Computed values

When inverse spinel iron orthotitanate (space group Imma, #74) is calculated with BEEF-vdW, the volume is 11.1 Å³/atom. As measured, Fe2TiO4 (Fd-3m) has a volume of 11.14 Å³/atom (diffraction).
When Pt2NiPdSi2 (space group P-4m2) is calculated with r2SCAN, the volume is 13.6 Å³/atom.
When Si₂Te (space group Cmcm, #63) is calculated with r²SCAN+D4, the volume is 26.0 Å³/atom.
When BaSrCa₂Cu (space group P4/mmm, #123) is calculated with r2SCAN, the volume is 42.6 Å³/atom.
When Mo₃W₅ (space group I-4m2, #119) is calculated with BEEF-vdW, the volume is 16.1 Å³/atom.
When BeCN₂ (space group I-42d, #122) is calculated with PET-MAD-S 1.6 (machine-learned potential), the volume is 9.4 Å³/atom.
We ran rev-vdW-DF2 on TiBr₂Cl (space group Amm2, #38) ((100) in-plane biaxial strain of -1%) and found that its volume is 26.4 Å³/atom.
We ran r2SCAN on Ti₂Mn (space group I4/mmm, #139) and found that its volume is 14.7 Å³/atom.
We ran r²SCAN+SOC on Ga3B2Bi5 (space group I-4m2) and found that its volume is 27.6 Å³/atom.
We ran HSE06 on ScGe₂ (scandium digermanide) (space group Cmcm, #63) ((001) in-plane biaxial strain of -1%) and found that its volume is 18.0 Å³/atom.
We ran MACE-MPA-0 (machine-learned potential) on Y₂AgGa (space group P4/mmm, #123) and found that its volume is 23.6 Å³/atom.
We ran rVV10 on AgBrCl (space group P2₁/m, #11) and found that its volume is 26.3 Å³/atom.
We ran r²SCAN+rVV10 on LaWN₃ (lanthanum tungsten nitride) (space group R3c, #161) and found that its volume is 12.8 Å³/atom.
When Ag₂SbTe (space group P-6m2, #187) is calculated with r²SCAN+rVV10, the volume is 24.1 Å³/atom.
When Sc₃NbO (space group Pm-3m, #221) is calculated with r2SCAN, the volume is 17.4 Å³/atom.
We ran r²SCAN+rVV10 on ZnRuF7 (space group Imma) and found that its volume is 14.1 Å³/atom.
We ran r2SCAN on Sr₂Ca₂In₂N (space group I4₁/amd, #141) and found that its volume is 27.4 Å³/atom.
We ran r2SCAN on Mo₃AlGe₃Si₂ (space group C2, #5) and found that its volume is 14.4 Å³/atom.
When Hf₃O₅ (space group P2₁/m, #11) is calculated with r2SCAN, the volume is 12.3 Å³/atom.
We ran PBEsol on Ir21B6Sn2 (space group Fm-3m) and found that its volume is 12.9 Å³/atom.
We ran PBEsol on TaCo₄Al₃ (space group I4/mmm, #139) and found that its volume is 12.0 Å³/atom.
When SiC (silicon carbide) (space group P6₃, #173) is calculated with r2SCAN, the volume is 10.7 Å³/atom. When SiC (R3m) is measured, the volume is 10.33 Å³/atom (diffraction).
When BeTi₁₆V₇O₄₀ (space group P1, #1) is calculated with r²SCAN+U, the volume is 10.7 Å³/atom.
We ran r2SCAN on ErWC₂ (space group Pnma, #62) and found that its volume is 12.7 Å³/atom.
When Rb₂HPO₃ (space group Pnma, #62) is calculated with r2SCAN, the volume is 18.0 Å³/atom.
We ran r2SCAN on NiTi₂O₅ (space group Cmcm, #63) and found that its volume is 11.2 Å³/atom.
We ran MS0 on Li₂RaSiSe₄ (space group I-42m, #121) and found that its volume is 26.2 Å³/atom.
When Cd₂HgS₂Te (space group Imm2, #44) is calculated with MACE-MPA-0 (machine-learned potential), the volume is 29.6 Å³/atom.
When InGaP2 (space group Cmmm) (1 + 1 superlattice) is calculated with r2SCAN, the volume is 24.2 Å³/atom.
When Al₄AsSb₃ (space group Pmm2, #25) is calculated with optB88-vdW, the volume is 28.3 Å³/atom.
We ran r2SCAN on KLaZrSnO6 (space group I-4) and found that its volume is 13.6 Å³/atom.
When MgIn₈Sn₂ (space group P4/mmm, #123) is calculated with r2SCAN, the volume is 27.1 Å³/atom.